crystal & space group & method & result & experimental value \\
\hline
ordered PbS$_{0.5}$Se$_{0.5}$ & R$\bar{3}$m, #166 & GGA-PBEsol & C33 81.35 GPa; C44 49.56 GPa; Poisson's ratio from the Hill-averaged bulk and shear moduli 0.266; longitudinal wave speed c$_{L}$ in a polycrystal 3.501 km s⁻¹; polycrystalline shear wave velocity 1.977 km s⁻¹; θ$_{D}$ from elastic constants 218.2 K & - \\
TaHfS₂Se₂ & P3̄m1 & r²SCAN+rVV10 & C33 42.07 GPa; C44 12.63 GPa; Poisson's ratio from the Hill-averaged bulk and shear moduli 0.215 & - \\
Ti$_{2}$Ta$_{5}$W & P$\bar{4}$m2, #115 & r²SCAN & C33 284.3 GPa; C44 51.86 GPa; Poisson's ratio from the Hill-averaged bulk and shear moduli 0.361; longitudinal wave speed c$_{L}$ in a polycrystal 4.457 km s⁻¹; polycrystalline shear wave velocity 2.081 km s⁻¹; θ$_{D}$ from elastic constants 267.8 K & - \\
AlNbTi$_{2}$C$_{2}$ & P6$_{3}$mc, #186 & GGA-PBEsol & C33 316.6 GPa; C44 146.2 GPa; Poisson's ratio from the Hill-averaged bulk and shear moduli 0.197; longitudinal wave speed c$_{L}$ in a polycrystal 8.344 km s⁻¹; polycrystalline shear wave velocity 5.127 km s⁻¹; θ$_{D}$ from elastic constants 723.0 K & - \\
diopside (CaMgSi2O6) & C2/c & r²SCANh & C33 287 GPa; C44 84.5 GPa; C66 78.2 GPa & - \\
EuO & Fm-3m & r²SCAN0 & C33 204 GPa; C44 55.9 GPa; C66 55.9 GPa & C44 54.2 GPa (single crystal, 78 K, ultrasonic velocities) \\
Pb$_{4}$ZnS$_{3}$Se$_{2}$ & I4/mmm, #139 & GGA-PBEsol & C33 91.56 GPa; C44 2.73 GPa; Poisson's ratio from the Hill-averaged bulk and shear moduli 0.334 & - \\
hP12-WB$_{2}$ & P6$_{3}$/mmc, #194 & vdW-DF-cx & C33 701 GPa; C44 227 GPa; C66 224 GPa & - \\
AlInCaGe$_{2}$ & P3m1, #156 & GGA-PBEsol & C33 80.96 GPa; C44 30.33 GPa; Poisson's ratio from the Hill-averaged bulk and shear moduli 0.254; longitudinal wave speed c$_{L}$ in a polycrystal 4.542 km s⁻¹; polycrystalline shear wave velocity 2.610 km s⁻¹; θ$_{D}$ from elastic constants 304.1 K & - \\
Na3Li(SO4)2·6H2O & R3c & r²SCAN0 & C33 59.3 GPa; C44 14.9 GPa; C66 17.5 GPa & - \\
ordered TiS$_{1.5}$Te$_{0.5}$ & P3m1, #156 & r²SCAN+D3(BJ) & C33 44.90 GPa; C44 12.92 GPa; Poisson's ratio from the Hill-averaged bulk and shear moduli 0.227 & - \\
Ni$_{3}$Rh$_{3}$IrMo & P$\bar{4}$m2, #115 & r²SCAN & C33 394.4 GPa; C44 135.6 GPa; Poisson's ratio from the Hill-averaged bulk and shear moduli 0.325; longitudinal wave speed c$_{L}$ in a polycrystal 5.775 km s⁻¹; polycrystalline shear wave velocity 2.940 km s⁻¹; θ$_{D}$ from elastic constants 418.8 K & - \\